Calculated properties

| formula | symmetry | expt. | theory | result |
|---|---|---|---|---|
| ZrFeAs2 | No. 129 | - | DFT-r2SCAN | largest sphere-integrated spin magnetisation 2.83 μB |
| Zr2Co2Ge | No. 15 | - | DFT-r2SCAN | largest sphere-integrated spin magnetisation 0.83 μB |
| YCo2Sn2 | P21/m | - | DFT-r2SCAN | largest sphere-integrated spin magnetisation 1.63 μB |
| Tl2UPuSe4 | No. 10 | - | r2SCAN+rVV10 | largest sphere-integrated spin magnetisation 4.91 μB |
| Na3Cd2RuO6 | No. 12 | - | DFT-r2SCAN | largest sphere-integrated spin magnetisation 1.64 μB |
| NaMn(CO3)(PO4) | No. 4 | - | r2SCAN+U | largest sphere-integrated spin magnetisation 2.70 μB; energy of the most stable non-altermagnetic spin configuration with respect to the most stable altermagnetic one -0.8 meV per magnetic atom |
| SrCrF5 | No. 15 | - | r2SCAN+U | largest sphere-integrated spin magnetisation 2.37 μB; average spin splitting within 1 eV below the valence band maximum 0.010 eV; mean spin-splitting energy over the first 1 eV of the unoccupied bands 0.002 eV; energy of the most stable non-altermagnetic spin configuration with respect to the most stable altermagnetic one 0.0 meV per magnetic atom |
| MnFe2Ti3(PO4)6 | No. 1 | - | r2SCAN+U | largest sphere-integrated spin magnetisation 4.13 μB |
| SrLaMo2O8 | No. 82 | - | r2SCAN+U | largest sphere-integrated spin magnetisation 0.45 μB |
| LiRhF6 | No. 148 | - | DFT-r2SCAN | largest sphere-integrated spin magnetisation 0.99 μB |
| KCuPaS3 | No. 63 | - | DFT-r2SCAN | largest sphere-integrated spin magnetisation 0.93 μB |
| Ba2AgNpS5 | Cmc21 | - | r2SCAN+rVV10 | largest sphere-integrated spin magnetisation 2.47 μB; average spin splitting within 1 eV below the valence band maximum 0.009 eV; mean spin-splitting energy over the first 1 eV of the unoccupied bands 0.001 eV; energy of the most stable non-altermagnetic spin configuration with respect to the most stable altermagnetic one 1.6 meV per magnetic atom |
| Ni2I3Br | No. 12 | - | r2SCAN+U+rVV10 | largest sphere-integrated spin magnetisation 1.55 μB |
| NiRhS4 | P21/c | - | DFT-r2SCAN | largest sphere-integrated spin magnetisation 1.07 μB; average spin splitting within 1 eV below the valence band maximum 0.106 eV; mean spin-splitting energy over the first 1 eV of the unoccupied bands 0.057 eV; highest degree of spin polarisation of an electric current 23 %; energy of the most stable non-altermagnetic spin configuration with respect to the most stable altermagnetic one 4.6 meV per magnetic atom |
| Tl2OsBr4Cl2 | C2/m | - | r2SCAN+rVV10 | largest sphere-integrated spin magnetisation 1.13 μB |
| Rb2GdYS4 | No. 164 | - | r2SCAN+rVV10 | largest sphere-integrated spin magnetisation 6.97 μB |
| Sc2CrFeSi2C | No. 8 | - | DFT-r2SCAN | largest sphere-integrated spin magnetisation 1.44 μB |
| Ca2MgFeSi4O12 | C2 | - | r2SCAN+U | largest sphere-integrated spin magnetisation 3.47 μB |
| Ca2ZrVO6 | No. 12 | - | r2SCAN+U | largest sphere-integrated spin magnetisation 0.78 μB |
| Hf2Cr3Si4 | No. 14 | - | DFT-r2SCAN | largest sphere-integrated spin magnetisation 1.63 μB; energy of the most stable non-altermagnetic spin configuration with respect to the most stable altermagnetic one -33 meV per magnetic atom |
| TiTa2O6 | No. 12 | - | r2SCAN+U | largest sphere-integrated spin magnetisation 0.66 μB |
| CuNi3O4 | No. 65 | - | r2SCAN+U | largest sphere-integrated spin magnetisation 1.66 μB |
| MnFe2Pt5 | No. 65 | - | DFT-r2SCAN | largest sphere-integrated spin magnetisation 3.93 μB |
| iron(III) iodate (Fe(IO3)3) | No. 173 | ordered moment 4.08 μB (for Fe, 1.6 K, neutron powder diffraction) | DFT-r2SCAN | largest sphere-integrated spin magnetisation 3.93 μB; average spin splitting within 1 eV below the valence band maximum 0.021 eV; mean spin-splitting energy over the first 1 eV of the unoccupied bands 0.006 eV; energy of the most stable non-altermagnetic spin configuration with respect to the most stable altermagnetic one 2.8 meV per magnetic atom |
| NaCl-type americium antimonide | - | - | r2SCAN+rVV10 | largest sphere-integrated spin magnetisation 6.37 μB |
| CeCrB4 | No. 55 | - | DFT-r2SCAN | largest sphere-integrated spin magnetisation 1.61 μB; energy of the most stable non-altermagnetic spin configuration with respect to the most stable altermagnetic one -10 meV per magnetic atom |
| Ag3P2O7 | Imma | - | DFT-r2SCAN | largest sphere-integrated spin magnetisation 0.39 μB; average spin splitting within 1 eV below the valence band maximum 0.037 eV; mean spin-splitting energy over the first 1 eV of the unoccupied bands 0.051 eV; energy of the most stable non-altermagnetic spin configuration with respect to the most stable altermagnetic one -4.4 meV per magnetic atom |
| BaFe2(SeO3)4 | No. 13 | - | r2SCAN+U | largest sphere-integrated spin magnetisation 4.02 μB; energy of the most stable non-altermagnetic spin configuration with respect to the most stable altermagnetic one -4.8 meV per magnetic atom |
| BiMo2F11 | No. 72 | - | r2SCAN+U | largest sphere-integrated spin magnetisation 1.15 μB; energy of the most stable non-altermagnetic spin configuration with respect to the most stable altermagnetic one -6.7 meV per magnetic atom |
| elpasolite Cs2NaMoCl6 | - | - | r2SCAN+U+rVV10 | largest sphere-integrated spin magnetisation 2.15 μB |
| Li3AmSb2 | No. 164 | - | DFT-r2SCAN | largest sphere-integrated spin magnetisation 6.40 μB |
| Cm2O3 | No. 164 | - | DFT-r2SCAN | largest sphere-integrated spin magnetisation 6.31 μB |